First-principles data

Crystal & Symmetry & System & Method & Remark & Result & experiment \\
\hline
B$_{2}$AsSb & P$\bar{4}$m2, no. 115 & - & LAK & without LO-TO splitting & highest Γ-point phonon frequency 677 1/cm & - \\
Cs3Mo2Cl9 & R3m & - & r2SCAN+U & - & V/N 31 Å³ per atom & Cs3Mo2Cl9 (P63/mmc): volume = 29.37 Å³/atom (diffraction) \\
CuAu-ordered Ga$_{2}$PAs & - & (001) in-plane biaxial strain of +2.25%, no out-of-plane cell relaxation & GW (G0W0@PBE) & - & calculated lowest direct bandgap 1.418 eV & GaP0.5As0.5 (alloy, F-43m): smallest direct gap = 2.04 eV (polycrystal, 1e+17 carriers per cm³, 300 K, electroreflectance) \\
Al$_{2}$BP$_{3}$ & P3m1, no. 156 & - & DFT-PBEsol & - & VRH shear modulus G 54.96 GPa; Young's modulus (Voigt–Reuss–Hill average) 139.0 GPa; elastic stiffness c11 166.6 GPa; elastic stiffness c12 53.31 GPa; elastic stiffness c13 54.51 GPa & - \\
RaBaFe$_{2}$O$_{5}$ & C2, no. 5 & - & r2SCAN+rVV10 & - & V/N 16 Å³ per atom & - \\
CeOsGa & P4/nmm & no spin & DFT-r2SCAN & - & density 10.89 g/cm^3; cohesion energy 5.40 eV/atom; density of states at the Fermi energy 0.756 per eV per atom & - \\
Li2Br3O2(ClO2) & P-1 & - & derived from perturbation theory for the dielectric response (r2SCAN) & - & difference between the in-plane principal refractive indices 0.134 & - \\
SrBiO$_{2}$Cl & Cmcm, no. 63 & - & r2SCAN+U & - & V/N 20 Å³ per atom & - \\
PbSb2O6-type SrSb2O6 & P-31m & - & DFT (LDA) & - & calculated lowest direct bandgap 3.176 eV & - \\
Li$_{2}$NiCu$_{5}$ & F222, no. 22 & - & DFT-r2SCAN & - & V/N 12 Å³ per atom & - \\
Rb$_{3}$RhO$_{3}$ & Cmcm, no. 63 & - & DFT-r2SCAN & - & density 4.38 g/cm^3; decomposition energy ΔE$_{d}$ (compound minus competing phases) 0 meV per atom; cohesion energy 3.54 eV/atom & - \\
Ga$_{4}$AlN$_{5}$ & Imm2, no. 44 & - & DFT-r2SCAN & - & electron effective mass 0.22 m_e & - \\
TlIBrF & P2$_{1}$/m, no. 11 & - & rev-vdW-DF2 & - & density 5.77 g/cm^3; decomposition energy ΔE$_{d}$ (compound minus competing phases) 32 meV per atom & - \\
NiAlSi & I4/mmm, no. 139 & - & DFT-r2SCAN & - & density 4.55 g/cm^3; cohesion energy 4.70 eV/atom; density of states at the Fermi energy 0.234 per eV per atom & - \\
Y4GaGe2 & I-42d & - & DFT-r2SCAN & - & net transport spin polarization along the majority-spin direction 7 %; minimum plasma energy ħω_p over all directions 1.79 eV; largest plasma energy ħω_p along any direction 2.02 eV; resistivity–mean free path product 33.7 10⁻¹⁶ Ω m²; ρλ figure of merit along the optimum axis 31.9 10⁻¹⁶ Ω m²; ρ$_{0λ}$ along the worst transport axis 38.1 10⁻¹⁶ Ω m² & - \\
alpha-tin(II) oxide & P4/nmm, no. 129 & two-dimensional crystal, layer count 1 & PBE+D3(BJ) & - & cleaving energy 0.6 J m-2 & - \\